First-principles data

Y2IrAg (Fm-3m); r²SCAN; absorption of a small sphere in water (400 to 700 nm): 22 μm²/μm³; absorption of a small sphere in water (700 to 1350 nm): 9.5 μm²/μm³
Cu3Ir (I4/mmm); optB88-vdW; lowest optical phonon at the zone centre (negative if imaginary): 132.4 cm⁻¹
As4Rh6Sr (P-6m2); r²SCAN; root mean square Fermi speed: 0.36 ×10⁶ m/s; coupling weighted logarithmic mean phonon energy: 15 meV; coupling weighted root mean square phonon energy: 18 meV; lambda times mean square phonon energy: 140 meV²; phonon energy below which half of lambda lies: 16 meV; highest phonon energy: 32 meV
GeOsSc (P-62m), (10-10) facet, outermost layer Sc, subsurface Ge; r²SCAN; tensile surface stress averaged over directions: 3.4 N/m
SrMg9Ga3 (C2/m), (021) surface, ending in half a plane of Mg over Mg and MgGa3 and, on the other side, ending in half a plane of Mg over SrMg4; r²SCAN; mean surface energy: 0.75 J/m²; mean tensile surface stress averaged over directions: 0.8 N/m
CoS (P63/m); r²SCAN; elastic constant (C11): 57.7 GPa; elastic constant (C12): 8.2 GPa; elastic constant (C13): 7.0 GPa; elastic constant (C33): 69.8 GPa; elastic constant (C44): 24.1 GPa
AuLa3O6 (P2/m); r²SCAN; mean Bader charge (La): 2.13 e; mean Bader charge (Au): 1.07 e; mean Bader charge (O): -1.24 e
Mn8C (Fm-3m); r²SCAN (remark: doubtful); density of states within about 0.2 eV of the Fermi level: 0.714 states/eV per atom; spin polarisation near the Fermi level: -56.79 %; elastic constant C11: 27.31 GPa; elastic constant C12: 117.7 GPa; elastic constant C44: 89.23 GPa; largest spin moment on one atom: 4.165 μB
Ir4Sr3Zn4 (I-43m); r²SCAN; plasma frequency: 0.88 eV; rms Fermi velocity: 3.19 ×10⁵ m/s; resistivity times mean free path: 206 ×10⁻¹⁶ Ω m²
AuNi2Sn (Amm2); SCAN; density of states within about 0.2 eV of the Fermi level: 0.664 states/eV per atom
C2GeSi5 (Amm2), at 4.5 GPa; r²SCAN; longest distance from Si to its first shell of neighbours: 2.274 Å; change in volume: -3.233 %
Cs2Cu2F7 (C2/m); r²SCAN; distance to the next valence band of its spin: 0.00 eV
AsPSiZn (I212121), Si-on-Zn antisite (SiZn); HSE; transition level above valence band (+2/+1): 1.23 eV; transition level below conduction band (+2/+1): 0.59 eV; transition level above valence band (+1/0): 1.49 eV; transition level below conduction band (+1/0): 0.32 eV
AlFe2Si (P4/mmm), -1.2% (100) biaxial strain; HSE; volume: 10 Å³ per atom
GePS2Y4 (P2/m); r²SCAN; elastic constant (C11): 154 GPa; elastic constant (C12): 42.2 GPa; elastic constant (C13): 52.1 GPa; elastic constant (C22): 159 GPa; elastic constant (C23): 54.9 GPa; elastic constant (C33): 147 GPa
O4PTb (I41/amd), H at an interstitial site (H_i), in the growth environment that most promotes this defect; r2SCAN with HSE06 band edges; formation energy with Fermi level at valence band top (charge +1): -1.75 eV; formation energy with Fermi level at valence band top (charge 0): 3.65 eV; formation energy with Fermi level at valence band top (charge -1): 7.74 eV
monoclinic Ga2O3; strained cells' levels (r2SCAN, without spin-orbit coupling); electrons' deformation potential: 7.4 eV
BiMnO6Ru (P42nm); r2SCAN+U; log moment slope with log volume: 0.62; hydrostatic bulk modulus: 144 GPa
CuF6Se (P-1); r2SCAN shifted to the HSE06 gap; refractive index at long wavelengths: 1.79; electronic permittivity: 3.19; refractive index at 589 nm: 1.86; birefringence at long wavelengths: 0.156; birefringence at 589 nm: 0.214; Abbe number: 12
Si0.77Ti0.23O2 glass; r2SCAN+rVV10 (remark: a learned potential made the glass; this method failed its lab check; its conductivities tend to be low); Allen-Feldman thermal conductivity (100 K): 0.448 W/(m K); Allen-Feldman thermal conductivity (150 K): 0.614 W/(m K); Allen-Feldman thermal conductivity (200 K): 0.727 W/(m K); Allen-Feldman thermal conductivity (250 K): 0.809 W/(m K); Allen-Feldman thermal conductivity (400 K): 0.955 W/(m K); Allen-Feldman thermal conductivity (500 K): 1.01 W/(m K)
Au2Sn (P-3m1); G₀W₀@r2SCAN; lifetime of electrons at 2 eV by G0W0: 12.0 fs; inelastic mean free path of electrons at 2 eV by G0W0: 18.3 nm; inelastic mean free path of electrons at 5 eV by G0W0: 3.8 nm; lifetime of holes at 2 eV by G0W0: 12.0 fs; inelastic mean free path of holes at 2 eV by G0W0: 14.7 nm
chalcopyrite AgGaS2 (I-42d); r²SCAN; electronic permittivity: 6.25; ionic permittivity: 2.79; refractive index: 2.50; birefringence: 0.061; reflectance below the gap: 0.184; electronic polarisability: 13.1 Å³ per formula unit [expt.: electronic permittivity 5.7 (optical reflectivity), refractive index 2.4 (chalcopyrite, mid-infrared), size of the birefringence 0.054 (ne < no)]
GaAs0.6875Sb0.3125/AlAs0.6875Sb0.3125 heterojunction, (001) orientation, at the in-plane lattice constant of GaAs; HSE06 + spin-orbit coupling; electron barrier from the first layer into the second: -0.0519 eV; hole barrier from the first layer into the second: 0.432 eV; calculated first layer's gap: 0.909 eV; calculated second layer's gap: 1.29 eV
Mn3Ni (P4/mmm); r²SCAN; interband ε2 (0.5 eV): 40; interband ε2 (0.75 eV): 32; interband ε2 (1 eV): 21; interband ε2 (1.25 eV): 14; interband ε2 (1.5 eV): 11; interband ε2 (2 eV): 13
alpha-FeMoO4; HSE; sizes of the largest moments within atomic spheres (Fe): 3.46 μB
MgPdAuIn (F-43m); r²SCAN; mean Bader charge (Mg): 1.62 e; mean Bader charge (Pd): -0.91 e; mean Bader charge (Au): -1.27 e; mean Bader charge (In): 0.55 e
LiSe2Tb (R-3m), N at the Se position (NSe), in the growth environment that most promotes this defect; r2SCAN with HSE06 band edges (remark: further charges may be stable); formation energy with Fermi level at valence band top (charge 0): 2.25 eV; formation energy with Fermi level at valence band top (charge -1): 2.43 eV
AgCl6K2V (C2/m); HSE; calculated least direct gap: 2.65 eV
LaO8P2Ti (C2); r2SCAN+U; isochoric specific heat at 298 K: 0.525 J/(g K)
La2Au6Ge3 (P-62m); r²SCAN; field gradient Vzz (La): 3.62 ×10²¹ V/m²; field gradient's asymmetry (La): 0.00; quadrupole coupling size (La): 18.1 MHz; highest NQR line (La): 3.87 MHz; field gradient Vzz (Ge): -1.35 ×10²¹ V/m²
C2/c BiO2(100) on P63mc GaN(11-20); r2SCAN+rVV10 with HSE06 band edges; valence offset (film less substrate): -1.27 eV; conduction offset (film less substrate): -2.16 eV
C7H7BrN2O (P-1); r2SCAN+rVV10; quadrupole coupling size (Br): 35.7 MHz; highest NQR line (Br): 18.9 MHz